LiPtPb in P63/mmc by DFT-r2SCAN => volume per atom 18.9 Å³/atom
ZrAlB in Cmcm, no. 63 by DFT-r2SCAN => total magnetic moment per atom 0.00 μ_B/atom
2H-SiC in P63mc by PET-OMat-S+D3(BJ) (machine-learned potential) => softest optical mode frequency at q = 0 (negative if unstable) 258.9 cm-1, mean phonon thermal conductivity κph at a temperature of 300 K 523.5 W/(m·K), lattice contribution to the thermal conductivity normal to the c axis at 300 K 564.5 W/(m·K), lattice thermal conductivity κL along c at 300 K 441.4 W/(m·K), κl,avg (300 K, no isotope scattering) 591.5 W/(m·K) [expt.: SiC (4H, P63mc): thermal conductivity = 345 W/(m K) (single crystal, along c, 300 K, semi-insulating); SiC (6H, P63mc): thermal conductivity = 4.9 W/(cm K) (single crystal, in the basal plane, 300 K, n-type, N impurity 1e17 per cm3, longitudinal heat flow); SiC (α, P63mc): thermal conductivity = 490 W/(m K) (300 K)]
TiPO4 in Cmcm, no. 63, -1% biaxial strain parallel to (010) by DFT-PBEsol => energy relative to the unstrained structure 2.010 meV per atom, average in-plane stress (σxx + σyy)/2 (tensile > 0) -2.721 GPa
B2NP in P3m1, no. 156, +0.75% biaxial strain parallel to (0001) by DFT-PBEsol => softest optical mode frequency at q = 0 (negative if unstable) 264.4 cm-1, mean phonon thermal conductivity κph at a temperature of 300 K 37.87 W/(m·K), lattice contribution to the thermal conductivity normal to the c axis at 300 K 34.22 W/(m·K), lattice thermal conductivity κL along c at 300 K 45.16 W/(m·K), κl,avg (300 K, no isotope scattering) 39.07 W/(m·K)
Cu2Mn3Te4 in P-42m, no. 111 by r2SCAN+rVV10 => max. atomic moment 4.33 μ_B, net magnetization 0.25 T, lowest energy among non-FM spin configurations, referenced to FM -176 meV per magnetic atom
CsTaOF4 in P4/m, no. 83 by r2SCAN+rVV10 => volume per atom 18.5 Å³/atom
LuIrSb in F-43m, no. 216 by DFT-r2SCAN => formation energy from the elements -0.94 eV/atom
GdAcIr3Ga in R3m, no. 160 by DFT-r2SCAN => mass per unit volume 14.86 g/cm^3, E_coh 6.01 eV/atom, DOS at the Fermi level 0.36 per eV per atom
ScOCl in Pmmn by r2SCAN+rVV10 => calculated Kane energy EP of the lowest direct interband transition 0.60 eV
HfSiSe in P4/nmm, no. 129 by PET-OMAD-S (machine-learned potential) => volume per atom 17.6 Å³/atom [expt.: volume = 18.27 Å³/atom (diffraction)]
YCuZnP2 in P3m1 by DFT-r2SCAN => total magnetic moment per atom 0.00 μ_B/atom
Pb(OH)2 in Fdd2, no. 43 by DFT-HSE06 => calculated band gap 4.68 eV
tetragonal BaMoO4 by r2SCAN+rVV10 => mass per unit volume 5.00 g/cm^3, energy above the convex hull of competing phases -92 meV per atom, E_coh 6.06 eV/atom [expt.: density = 4.975 g/cm³ (298 K)]
Ra2IrH4 in I4/mmm by phonons alone in PBEsol, at 300 K, with spin-orbit coupling => phonon-limited electrical resistivity at 300 K including spin-orbit coupling 16.96 μΩ cm, electron MFP at 300 K, SOC included 19.3 nm
KBa2Mn2Bi5 in Ama2, no. 40 by DFT-r2SCAN => formation energy from the elements -0.61 eV/atom
InTe in Fm-3m by DFT (LDA) => formation energy from the elements -0.30 eV/atom [expt.: InTe (I4/mcm): formation enthalpy = -17.2 kcal/mol (298 K)]
BaY2BeO5 in I4/mcm, no. 140 by DFT-r2SCAN => formation energy from the elements -3.41 eV/atom
BaSbO3 in R-3, no. 148 by DFT-HSE06 => calculated band gap 1.65 eV [expt.: BaSbO3 (breathing-distorted cubic perovskite, Fm-3m): smallest direct gap = 2.54 eV (powder, 300 K, diffuse reflectance spectroscopy)]
KCo2Te2 in Cmmm, no. 65, double counting: fixed, kelvin: 600 by PBEsol+DMFT at 600 K with a fixed double counting, paramagnetic => mass enhancement m*/m from DFT+DMFT 3.2, linear specific-heat coefficient γ (DMFT, per f.u.) 76.3 mJ/(mol K²), max. long-lived local moment mz (DMFT, PM phase) 1.3 μ_B, largest DMFT instantaneous local moment m_inst along the spin quantisation axis 1.78 μ_B
rock-salt MgS in Fm-3m by DFT (LDA) => hole conductivity effective mass (directional harmonic mean) 0.478 m0
Tc5ZnGa3Si6 in P-1 by DFT-r2SCAN => volume per atom 13.3 Å³/atom
C3Si5 in P-4m2, no. 115 by DFT (LDA) => N(E) within ~0.2 eV of EF 0.206 states/eV per atom
KOH·H2O in P21, no. 4 by HSE06+D3 => calculated band gap 6.36 eV